Calculated properties

Compound; Space group; System; observed; Functional; Result
Mg4Al3Ge4 (magnesium aluminum germanide); #12; -; -; DFT (r2SCAN); "share of sunlight that a flat surface absorbs 36 %; plasmonic quality −ε1/ε2 at 300 nm 1.12; reflectance at 300 nm 72 %; transmittance of daylight through a film 10 nm thick 13 %; contrast of the reflectance between polarisations at 300 nm 7 points"
rock-salt LaP; -; [001] axis strained uniaxially by +1.5%; -; DFT (PBEsol); "density of states within about 0.2 eV of the Fermi level 0.109 states/eV per atom; energy relative to the unstrained cell 3.031 meV/atom; uniaxial stress, positive in tension 2.378 GPa"
SrHgO2 (strontium mercury oxide); #166; -; SrHgO2 (P3221): volume = 20.14 Å³/atom (diffraction); DFT (LDA); volume 18.7 Å³ per atom
Li2SrCaH6 (lithium strontium calcium hydride); #155; -; -; r²SCAN+rVV10; formation energy -0.60 eV per atom
TaI3F6; P1; -; -; r²SCAN with spin-orbit coupling; "spin splitting at the valence edge in r2SCAN 99 meV; Rashba coefficient of the valence edge in r2SCAN 0.38 eV Å; share of the valence edge's spins on one axis in r2SCAN 98 %; overall share of the valence edge's spins on one axis in r2SCAN 97 %; spin splitting at the conduction edge in r2SCAN 29 meV"
VS (vanadium sulfide); #63; -; VS (B8, P63/mmc): formation enthalpy = -188 kJ/mol (298 K); r²SCAN+rVV10; formation energy -1.33 eV per atom
antipovite (Cu5O2(PO4)2); -; -; -; DFT (r2SCAN); calculated band gap 1.07 eV
Zr4P3Te2; #166; -; -; r²SCAN+rVV10; "energy above competing phases 73 meV/atom; cohesive energy 5.74 eV/atom; states at Fermi level 0.43 per eV per atom"
Ca3WO6 (calcium tungsten oxide); #146; -; -; r²SCAN+U; calculated least direct gap 4.08 eV
K2PdAs2 (potassium palladium arsenide); #63; -; -; r²SCAN+rVV10; "density 4.05 g/cm³; energy above competing phases -69 meV/atom; cohesive energy 3.09 eV/atom"
LaMo2P2 (lanthanum molybdenum phosphide); #139; -; -; DFT (r2SCAN); magnetic moment 0.00 μB per atom
RbCuCd(CN)4; #119; -; -; DFT (r2SCAN); magnetic moment 0.00 μB per atom
Mg2I2O9; P1; -; -; DFT (r2SCAN); calculated least direct gap 1.03 eV
KFeO2 (potassium iron oxide); #182; -; KFeO2 (Pbca): formation enthalpy = -691 kJ/mol (298 K, thermochemical tables); r²SCAN+U; formation energy -1.69 eV per atom
GaAlCl4; Pnna; -; -; r²SCAN+rVV10; formation energy -1.52 eV per atom
Cs3RbS (cesium rubidium sulfide); #221; -; -; r²SCAN+rVV10; magnetic moment 0.00 μB per atom